With HSE06@PBE, we obtain for nitratine (NaNO3) (space group R-3c) a calculated E$_{gap}$ of 5.11 eV.
With r²SCAN+U, we obtain for Li2Ni3TeO8 (space group C2/m) a calculated E$_{gap}$ of 0.40 eV.
With GW (G0W0 from r²SCAN), we obtain for LiNbCl6 (space group R-3) (start: r²SCAN) a calculated E$_{gap}$ of 4.01 eV.
With GGA-PBE, we obtain for PdYCa (space group Pnma) a calculated E$_{gap}$ of 0.00 eV.
With HSE, we obtain for BaKSb (space group P6$_3$/mmc) a calculated E$_{gap}$ of 0.78 eV.
As measured, GaP (F-43m) has a band gap of 2.27 eV (zincblende, 300 K, indirect). With PBEsol+D3, we obtain for zinc-blende GaP (space group F-43m) a calculated E$_{gap}$ of 1.52 eV.
Calculations on ScCu$_2$YTe$_4$ (space group P3m1) with HSE06+D3 yield a calculated E$_{gap}$ of 0.91 eV.
With HSE, we obtain for AcInSe2 (space group R-3m) a calculated E$_{gap}$ of 1.89 eV.
With HSE06@PBE, we obtain for the (11$\bar{2}$0) surface plane of CdMgS$_2$ (space group P3m1) (4.1 Å thick layer) a calculated E$_{gap}$ of 3.91 eV.
When unstrained ScS (Fm-3m) is measured, the band gap is 0 eV (metallic, no gap). Calculations on rock-salt ScS (+3% (111) biaxial strain) with r²SCAN yield a calculated E$_{gap}$ of 0.00 eV.
When Ga3Sc (Pm-3m) is measured, the band gap is 0 eV (a metal, no gap). With optB88-vdW, we obtain for L12 Ga$_3$Sc a calculated E$_{gap}$ of 0.00 eV.
Calculations on Nb$_2$Li$_{16}$N$_8$O (space group R$\bar{3}$) with AM05 yield a calculated E$_{gap}$ of 3.41 eV.
With DD-RSH-CAM with spin-orbit coupling, we obtain for Sn$_2$CsIBr$_4$ (space group I4/mcm) a calculated E$_{gap}$ of 3.02 eV.
With an optimally tuned hybrid with spin-orbit coupling, we obtain for LuLi$_2$SbS$_4$ (space group C2) a calculated E$_{gap}$ of 1.19 eV.
With RPBE, we obtain for Sn$_2$ZnMgO$_6$ (space group R3) a calculated E$_{gap}$ of 1.95 eV.
Calculations on AlScN$_2$ (space group P$\bar{4}$m2) (+1.5% (100) biaxial strain) with GW (G0W0 from PBE) yield a calculated E$_{gap}$ of 3.14 eV.